formula	space group	case	theory	remark	theoretical band gap [eV]	experiment
AlGa3Ba	-	(100)-oriented slab, approximately 11 Å thick	HISS	-	0.00	-
Pt12Rh2Ir	I4/m, #87	at a pressure of 5 GPa	r2SCAN meta-GGA	-	0.00	-
CuIrO4	Cmmm, #65	-	HSE06 hybrid DFT	-	0.00	-
SnSi11	P-4m2, #115	at the lattice parameters of GeSi11	HSE06 hybrid DFT	-	0.77	-
BiTlS2	R-3m, #166	-	HSE06 hybrid DFT	-	0.83	band gap 0.4 eV
SnSrSe2	R-3m, #166	-	HSE06 hybrid DFT	-	1.63	-
Ag4S3O3	P1, #1	-1% equibiaxial strain in (100)	DFT (PBEsol)	doubtful: the gap is so narrow that the bands may be crossed or inverted	0.13	-
Fe2KCsBr8	P-1, #2	-	HSE06 hybrid DFT	-	3.04	-
černýite (SnCdCu2S4)	-	+1% strain along the [100] axis, no transverse cell relaxation	WC	-	0.00	unstrained SnCdCu2S4 (I-42m): band gap 1.45 eV
Sc3Hf2N4	P-3m1	-	rev-vdW-DF2	-	0.00	-
SiO2	C2	-	evGW0@r²SCAN	-	9.14	SiO2 (phase not stated): band gap 9.0 eV (300 K)
Bi2PuO4Te	P4/mmm	-	HSE06 hybrid DFT	-	0.00	-
Na2CuNiF6	P21/c	-	r2SCAN meta-GGA	-	1.25	-
InGaAlPAs2	Cm	-	r2SCAN meta-GGA	-	1.46	-
AlVO3	R-3, #148	-	HSE06 hybrid DFT	doubtful	2.42	-
Hg2BeSTe2	P63mc, #186	-	TASK	-	0.00	-
ZnMgO2	I41/amd, #141	-	HSE06 hybrid DFT	-	3.70	ZnMgO2 (alloy, P63mc): band gap 4.5 eV (film)
Tl2CaCl4	C2/m, #12	-	HSE06 hybrid DFT	-	4.46	-
Ga4BPAs4	Imm2, #44	-	r²SCAN0	-	1.79	-
HgCaSi2P4	I-4, #82	-	HSE06 hybrid DFT	-	1.16	-
TaTiO4	I41md, #109	-	r2SCAN meta-GGA	-	0.29	-
C12H16N6O20Zn	P-1, #2	-	HSE06 hybrid DFT	-	2.72	-
Al2MgSe4	P-42m, #111	-	HSE06 hybrid DFT	-	1.62	-
Sr2Cu3O5	Cmmm	-2% biaxial strain in the (010) plane	HSE06 hybrid DFT	-	0.00	-